Simulation summary

PBEsol+DMFT predicts that Zr2MoSi6 [C222] has an electronic heat capacity coefficient γ of 5.616 mJ/(mol K²).
r2SCAN meta-GGA predicts that orthorhombic TiMo11 [Cmmm] has an energy above hull of 0.0 meV/atom, a cohesive energy of 5.62 eV/atom, a states at Fermi level of 0.52 per eV per atom, an unenhanced Sommerfeld coefficient of 14.8 mJ/(mol K²) and a density of 9.77 g/cm³.
DFT (PBEsol) gives Sc2InYN4 [P4mm] an entropy at 298.15 K of 157.12 J/(mol K).
a learned potential, harmonic, at constant volume, without any electrons' part, on a structure that the potential relaxed and DFT didn't predicts that TiRu4Si3 [I41/amd] has a harmonic heat capacity at 298 K by a learned potential of 175.2 J/(mol K).
DFT (PBEsol) gives rhombohedral CrB3 [R-3m] a lowest optical phonon at the zone centre (negative if imaginary) of 282.8 cm⁻¹, a mean linear thermal expansion coefficient at 300 K of 2.877 10⁻⁶/K, a mean Grüneisen parameter at 300 K of 0.702, a heat capacity at constant pressure at 300 K of 58.28 J/(mol K) and an entropy at 298.15 K of 38.880 J/(mol K).
When NaF (Fm-3m) is measured, the standard entropy is 51.5 J/(mol K) (villiaumite, 298 K). r2SCAN meta-GGA gives rock-salt sodium fluoride (NaF) [Fm-3m] a vibrational entropy (50 K) of 1.8 J/(mol K), a vibrational entropy (100 K) of 10.6 J/(mol K), a vibrational entropy (200 K) of 32.4 J/(mol K), a vibrational entropy (298 K) of 49.2 J/(mol K), a vibrational entropy (600 K) of 82.2 J/(mol K) and a vibrational entropy (1000 K) of 107.2 J/(mol K).
r2SCAN meta-GGA predicts that orthorhombic ErPt3Al5 [Pnma] (remark: 4f levels left out) has an energy above hull of 0.0 meV/atom, a states at Fermi level of 0.30 per eV per atom, an unenhanced Sommerfeld coefficient of 6.30 mJ/(mol K²), a density of 9.71 g/cm³ and a formation energy with spin-orbit coupling of -1.079 eV/atom.
PBEsol+DMFT gives palladinite (palladium monoxide) (PdO) an electronic heat capacity coefficient γ of 1.080 mJ/(mol K²).
r2SCAN+rVV10 predicts that monoclinic InIrF6 [C2/m] has an isochoric heat capacity (50 K) of 39.2 J/(mol K), an isochoric heat capacity (100 K) of 83.2 J/(mol K), an isochoric heat capacity (200 K) of 137.6 J/(mol K), an isochoric heat capacity (298 K) of 164.0 J/(mol K), an isochoric heat capacity (600 K) of 188.8 J/(mol K) and an isochoric heat capacity (1000 K) of 195.2 J/(mol K).
PET-MAD, harmonic, at constant volume, on a structure that the potential relaxed and DFT didn't predicts that hexagonal Zn3BN3 [P63/m] has a harmonic heat capacity at 298 K by a learned potential of 118.3 J/(mol K).
r2SCAN meta-GGA gives Co2FeAl [P4/mmm] an isochoric heat capacity (50 K) of 8.0 J/(mol K), an isochoric heat capacity (100 K) of 38.8 J/(mol K), an isochoric heat capacity (200 K) of 75.6 J/(mol K), an isochoric heat capacity (298 K) of 87.6 J/(mol K), an isochoric heat capacity (600 K) of 96.4 J/(mol K) and an isochoric heat capacity (1000 K) of 98.4 J/(mol K).
r2SCAN meta-GGA predicts that tetragonal EuPd2Sn2 [P4/nmm] has an energy above hull of 0.0 meV/atom, a cohesive energy of 4.14 eV/atom, a states at Fermi level of 0.63 per eV per atom, an unenhanced Sommerfeld coefficient of 7.40 mJ/(mol K²), a density of 8.82 g/cm³ and a formation energy with spin-orbit coupling of -0.759 eV/atom.
r2SCAN meta-GGA predicts that orthorhombic Sr3RhAg2 [Pnma] has an energy above hull of 16 meV/atom, a cohesive energy of 3.02 eV/atom, a states at Fermi level of 0.65 per eV per atom, an unenhanced Sommerfeld coefficient of 9.24 mJ/(mol K²) and a density of 5.33 g/cm³.
PBEsol+DMFT gives monoclinic IrCo5 [Cm] an electronic heat capacity coefficient γ of 72.66 mJ/(mol K²).
r2SCAN meta-GGA gives cubic La4ZnSi [F-43m] an energy above hull of 106 meV/atom, a cohesive energy of 3.96 eV/atom, a states at Fermi level of 0.81 per eV per atom, an unenhanced Sommerfeld coefficient of 11.40 mJ/(mol K²) and a density of 5.84 g/cm³.
PBEsol+DMFT predicts that monoclinic Co3Ir2Si5 [C2/m] has an electronic heat capacity coefficient γ of 16.26 mJ/(mol K²).
r2SCAN+rVV10 predicts that orthorhombic MgZnSe2 [Pna21] has a vibrational entropy (50 K) of 18.0 J/(mol K), a vibrational entropy (100 K) of 49.6 J/(mol K), a vibrational entropy (200 K) of 101.2 J/(mol K), a vibrational entropy (298 K) of 137.2 J/(mol K), a vibrational entropy (600 K) of 204.4 J/(mol K) and a vibrational entropy (1000 K) of 254.8 J/(mol K).
r2SCAN+rVV10 predicts that monoclinic Sn3Se2S2 [C2/m] has a vibrational entropy (50 K) of 49.0 J/(mol K), a vibrational entropy (100 K) of 116.9 J/(mol K), a vibrational entropy (200 K) of 216.3 J/(mol K), a vibrational entropy (298 K) of 281.4 J/(mol K), a vibrational entropy (600 K) of 400.4 J/(mol K) and a vibrational entropy (1000 K) of 488.6 J/(mol K).
Experimentally, Mg2Si (Fm-3m) has a density of 1.94 g/cm³ (300 K), a bulk modulus of 55 GPa and a heat capacity of 68.01 J/(mol K) (300 K). r2SCAN meta-GGA predicts that Mg2Si [Pnma] has a density at 300 K of 2.13 g/cm³, a static bulk modulus of 59 GPa, a bulk modulus at 0 K of 58 GPa, a bulk modulus at 300 K of 56 GPa, a heat capacity at constant pressure at 300 K of 70.5 J/(mol K) and a specific heat at 300 K of 0.920 J/(g K).
r2SCAN meta-GGA predicts that cubic Ir3Ge7 [Im-3m] has a vibrational entropy (50 K) of 24 J/(mol K), a vibrational entropy (100 K) of 100 J/(mol K), a vibrational entropy (200 K) of 233 J/(mol K), a vibrational entropy (298 K) of 324 J/(mol K), a vibrational entropy (600 K) of 493 J/(mol K) and a vibrational entropy (1000 K) of 619 J/(mol K).
PBEsol+DMFT gives orthorhombic HfSc3Co2 [Fmm2] an electronic heat capacity coefficient γ of 21.384 mJ/(mol K²).
PBEsol+DMFT predicts that orthorhombic CaLaRu4P4 [Cmmm] has an electronic heat capacity coefficient γ of 9.05 mJ/(mol K²).
r2SCAN meta-GGA gives hexagonal CaPd6Sn [P-6m2] an energy above hull of 36 meV/atom, a cohesive energy of 4.24 eV/atom, a states at Fermi level of 0.26 per eV per atom, an unenhanced Sommerfeld coefficient of 4.88 mJ/(mol K²), a density of 10.03 g/cm³ and a formation energy with spin-orbit coupling of -0.494 eV/atom.
r2SCAN meta-GGA gives PtSbSe [P3m1] an energy above hull of 104 meV/atom, a cohesive energy of 3.97 eV/atom, a states at Fermi level of 0.40 per eV per atom, an unenhanced Sommerfeld coefficient of 2.85 mJ/(mol K²), a density of 9.94 g/cm³ and a formation energy with spin-orbit coupling of -0.375 eV/atom.
r2SCAN meta-GGA gives FeCuSb [P4/nmm] an energy above hull of 45 meV/atom, a cohesive energy of 3.66 eV/atom, a states at Fermi level of 0.38 per eV per atom, an unenhanced Sommerfeld coefficient of 2.70 mJ/(mol K²), a density of 8.37 g/cm³ and a formation energy with spin-orbit coupling of 0.048 eV/atom.
r2SCAN+rVV10 predicts that tetragonal MgGaAlTe4 [I-4] has an isochoric heat capacity (50 K) of 70.7 J/(mol K), an isochoric heat capacity (100 K) of 116.9 J/(mol K), an isochoric heat capacity (200 K) of 153.3 J/(mol K), an isochoric heat capacity (298 K) of 164.5 J/(mol K), an isochoric heat capacity (600 K) of 172.2 J/(mol K) and an isochoric heat capacity (1000 K) of 173.6 J/(mol K).
r2SCAN meta-GGA gives beta-RuP4 [P-1] a vibrational entropy (50 K) of 2.5 J/(mol K), a vibrational entropy (100 K) of 15.5 J/(mol K), a vibrational entropy (200 K) of 55.0 J/(mol K), a vibrational entropy (298 K) of 91.5 J/(mol K), a vibrational entropy (600 K) of 169.0 J/(mol K) and a vibrational entropy (1000 K) of 230.5 J/(mol K).
r2SCAN+rVV10 gives RbGdSe2 [R-3m] an isochoric heat capacity (50 K) of 47.6 J/(mol K), an isochoric heat capacity (100 K) of 80.0 J/(mol K), an isochoric heat capacity (200 K) of 94.0 J/(mol K), an isochoric heat capacity (298 K) of 97.2 J/(mol K), an isochoric heat capacity (600 K) of 99.2 J/(mol K) and an isochoric heat capacity (1000 K) of 99.6 J/(mol K).
r2SCAN meta-GGA gives Ni2Pt8Zn [C2/m] an energy above hull of 30 meV/atom, a cohesive energy of 5.29 eV/atom, a states at Fermi level of 0.83 per eV per atom, an unenhanced Sommerfeld coefficient of 21.6 mJ/(mol K²), a density of 18.25 g/cm³ and a formation energy with spin-orbit coupling of -0.161 eV/atom.
r2SCAN, harmonic gives Hf4ZrN5 [R3m] a ratio of the lowest phonon gap's upper edge to its lower (1 if there is no gap) by r2SCAN of 1.62, a zero-point energy by r2SCAN of 61.5 meV per atom and a vibrational entropy at 298 K by r2SCAN of 213 J/(mol K).
r2SCAN meta-GGA gives tetragonal Ta8Pd [I4/mmm] an energy above hull of 0.0 meV/atom, a cohesive energy of 7.62 eV/atom, a states at Fermi level of 0.67 per eV per atom, an unenhanced Sommerfeld coefficient of 14.22 mJ/(mol K²), a density of 16.26 g/cm³ and a formation energy with spin-orbit coupling of -0.096 eV/atom.
PBEsol+DMFT predicts that cubic manganese aluminum (MnAl) [Pm-3m] (+0.8% biaxial strain in the (001) plane) has an electronic heat capacity coefficient γ of 44.38 mJ/(mol K²).